- PtHfTe₄ (space group Pmn2₁, No. 31): r²SCAN+D4 volume 29.8 Å³ per atom
- Cs₂MgSi (space group Cmcm, No. 63): HSE06 volume 42.5 Å³ per atom
- PdGeTe (space group F-43m, No. 216): HSE06 volume 21.9 Å³ per atom
- RbNaCoBr₄ (space group P2₁/m, No. 11): r²SCAN+U+rVV10 volume 31.1 Å³ per atom
- NbCr₃Ga₂C₂ (space group P3m1, No. 156): r²SCAN volume 12.6 Å³ per atom
- Ti₂Pd₆Au (space group C2/m, No. 12): r²SCAN volume 15.2 Å³ per atom
- VCu2Zn (space group P4/mmm): PBEsol volume 12.2 Å³ per atom
- TaCoRhPd (space group Pmmm, No. 47): r²SCAN volume 14.0 Å³ per atom
- Cd₂Hg₄Se₅S (space group Cm, No. 8): Stillinger-Weber (force field) volume 27.5 Å³ per atom
- MgNb₂C (space group R-3m, No. 166): PET-MAD-S 1.6 (machine-learned potential) volume 15.4 Å³ per atom
- ZrTiSe4 (space group P2/m): rev-vdW-DF2 volume 23.2 Å³ per atom; vs expt.: volume 23.13 Å³/atom (diffraction)
- Hf₂ZrMn (space group Cmcm, No. 63): r²SCAN volume 20.6 Å³ per atom